Computed values

HSE06 gives orthorhombic HfSrO$_{3}$ in Pnma a calculated bandgap of 5.8 eV. Measurements on HfSrO3 (Pnma) find a band gap of 6.1 eV (film, spectroscopic ellipsometry). HSE06 predicts that hexagonal V$_{2}$Ba$_{3}$Se$_{3}$S$_{4}$ in P6$_{3}$ has a calculated bandgap of 1.7 eV. HSE06 predicts that NbSiP in P4/nmm (+1.5% shear strain between [001] and [110]) has a calculated bandgap of 0.0 eV. r²SCAN+D3(BJ)-ATM gives monoclinic SnBeBaO$_{4}$ in Cm a calculated bandgap of 3.3 eV. LDA predicts that trigonal ordered Ta$_{0.5}$Nb$_{0.5}$Co$_{2}$ in P$\bar{3}$m1 has a calculated bandgap of 0.0 eV. r²SCAN predicts that CsHo2Te3 in P63/mmc (remark: 4f levels left out) has a calculated bandgap of 0.0 eV. HSE06 gives monoclinic RuCoRbCl$_{6}$ in C2 a calculated bandgap of 2.1 eV. HSE06 gives monoclinic Ni$_{3}$PaB$_{4}$O$_{12}$ in C2 a calculated bandgap of 0.4 eV. r²SCAN predicts that monoclinic AlNaGe$_{2}$O$_{6}$ in C2/c has a calculated bandgap of 4.3 eV. r²SCAN gives Y4Ni6Al23 in C2/m a calculated bandgap of 0.0 eV. HISS gives cubic RhSrAs in P2$_{1}$3 a calculated bandgap of 0.0 eV. PBEsol gives tetragonal Ti$_{5}$S$_{4}$ in I4/m a calculated bandgap of 0.0 eV. HSE06 predicts that monoclinic ZnCu$_{2}$GeTe$_{2}$S$_{2}$ in C2 has a calculated bandgap of 1.1 eV. HSE06 predicts that tetragonal InAgSrF$_{6}$ in P4$_{2}$nm has a calculated bandgap of 4.1 eV. HSE06 predicts that monoclinic RhAgNa$_{2}$O$_{4}$ in P2/m has a calculated bandgap of 0.0 eV. LDA predicts that Ru2RhAl3 in P-3m1 has a calculated bandgap of 0.0 eV. HSE06 predicts that baddeleyite-type HfO$_{2}$ (at 2 GPa) has a calculated bandgap of 5.7 eV. Experiment gives HfO2 (monoclinic, P21/c) at ambient pressure a band gap of 5.7 eV. HSE06 predicts that hexagonal ordered Si$_{0.5}$Ge$_{0.5}$ in P$\bar{6}$m2 (at 3 GPa) has a calculated bandgap of 0.9 eV. As measured, Si0.5Ge0.5 (alloy, amorphous) has an optical gap of 1.43 eV (film, hydrogenated a-Si,Ge:H, about 50 at.% Ge, magnetron sputtered, Tauc plot). r²SCAN+rVV10 predicts that rhombohedral CuLi$_{4}$At$_{5}$ in R3m has a calculated bandgap of 1.5 eV. HSE06 gives orthorhombic ZnCa$_{11}$Sb$_{9}$ in Iba2 a calculated bandgap of 0.0 eV. r²SCAN+U gives orthorhombic TaCrLu$_{2}$O$_{7}$ in Imma a calculated bandgap of 1.9 eV. BEEF-vdW predicts that gamma-MoC in P$\bar{6}$m2 (+2% uniaxial strain along [1-100]) has a calculated bandgap of 0.0 eV. Experiment gives unstrained MoC (phase not stated) a band gap of 0 eV (a metal, no gap). r²SCAN+rVV10 predicts that ZnIn2Cl2F2 in C2/m has a calculated bandgap of 1.7 eV. HSE06 gives hexagonal CrVP in P$\bar{6}$2m a calculated bandgap of 0.0 eV. HSE06 gives rhombohedral MoFe$_{3}$O$_{6}$ in R$\bar{3}$ a calculated bandgap of 0.5 eV. HSE06 predicts that LaTa3O9 in P21/m has a calculated bandgap of 4.7 eV. In the lab, LaTa3O9 (perovskite) shows a band gap of 3.87 eV. HSE06 gives BiAl(BO3)2 in C2 a calculated bandgap of 5.5 eV. r²SCAN gives Sr2CdIrO6 in C2/m a calculated bandgap of 0.8 eV. optB88-vdW predicts that trigonal ordered GeS$_{1.5}$Se$_{0.5}$ in P$\bar{3}$m1 has a calculated bandgap of 0.4 eV. LDA gives MgAg2SnTe4 in I-4 a calculated bandgap of 0.1 eV. r²SCAN+U gives monoclinic FeP$_{3}$O$_{11}$ in C2/c a calculated bandgap of 2.7 eV. r²SCAN+rVV10 gives monoclinic KS$_{6}$ in C2 a calculated bandgap of 1.5 eV.